Simulation summary

| crystal | symmetry | case | theory | remark | result | experiment |
|---|---|---|---|---|---|---|
| PdSrBr6 | R-3 | +2% axial strain in the [1-100] direction | r2SCAN | - | cell volume per atom 30.9 Å³ per atom | - |
| double perovskite RuYSr2O6 | - | (1 0 -1) face, top layer O, then O and O | r2SCAN | - | E_surf 1.33 J/m2 | - |
| Ti3CrSe8 | R-3m | - | r2SCAN+rVV10 | - | Cr 3d orbital occupancy per atom 4.8; EF-referenced center of mass of the occupied Cr 3d partial DOS -2.01 eV; Ti 3d orbital occupancy per atom 2.7; EF-referenced center of mass of the occupied Ti 3d partial DOS -2.61 eV; Se 4p orbital occupancy per atom 4.4; EF-referenced center of mass of the occupied Se 4p partial DOS -2.59 eV | - |
| TiBaO3 | P2_1/m | - | PBEsol | - | cell volume per atom 17.5 Å³ per atom | TiBaO3 (R3m): volume 12.84 Å³/atom (diffraction) |
| Ag2HgO4 | I41/a | - | r2SCAN | - | energy above hull (E_hull) 40 meV per atom; cohesive energy per atom 2.68 eV atom⁻¹; volumetric mass density 8.89 g cm⁻³; energy of formation including the spin-orbit interaction -0.166 eV atom⁻¹ | - |
| CrBaRbS4 | P2_1/m | - | r2SCAN+rVV10 | - | EFG tensor eigenvalue Vzz for Rb -2.58 ×10²¹ V/m²; Rb quadrupolar asymmetry parameter ηQ 0.45; unsigned quadrupole coupling constant (QCC) of Rb 8.31 MHz; frequency of the uppermost Rb NQR line 4.29 MHz; EFG tensor eigenvalue Vzz for Ba -4.92 ×10²¹ V/m²; Ba quadrupolar asymmetry parameter ηQ 0.84 | - |
| W3CeCs2O12 | R-3m | - | HSE06 | - | computed Eg^dir 3.31 eV; computed band gap in the presence of spin-orbit coupling 3.23 eV; computed SOC-corrected minimum direct gap 3.23 eV | - |
| Mn2CaSi2 | I4/mmm | double counting: fixed, kelvin: 600 | r2SCAN+DMFT at 600 K with a fixed double counting, paramagnetic | - | energy gap from paramagnetic DMFT 0.0 eV; largest persistent on-site moment along one axis in the paramagnetic DMFT solution 2.44 Bohr magnetons; maximum root-mean-square z component of the instantaneous local moment in DMFT 2.92 Bohr magnetons | - |
| Mg2BaO3 | Immm | -1.5% isotropic strain within the (010) plane | LDA | - | computed Eg^dir 3.326 eV | - |
| MgInAlS4 | I-4 | at 300 K | r2SCAN | - | median free path of the heat carriers 120 nm; κ-weighted median phonon speed 2.6 km/s; median lifetime of heat-carrying phonons 38 ps | - |
| NpCdRa2O6 | Fm-3m | - | r2SCAN | - | electron effective mass m* 31.00 m0 | - |
| Dy | R-3m | - | r2SCAN | metallic, and in good metals electrons carry most of the heat | K/G 1.47; longitudinal wave speed cL 3.05 km/s; transverse sound velocity 1.82 km/s; Debye velocity 2.02 km/s; θD 189 K; minimum lattice thermal conductivity κ_min 0.37 W/m·K | Dy (P63/mmc): transverse speed of sound 1720 m/s, Debye temperature 186 K (low-temperature value); Dy (hcp, P63/mmc): longitudinal speed of sound 2960 m/s (293 K) |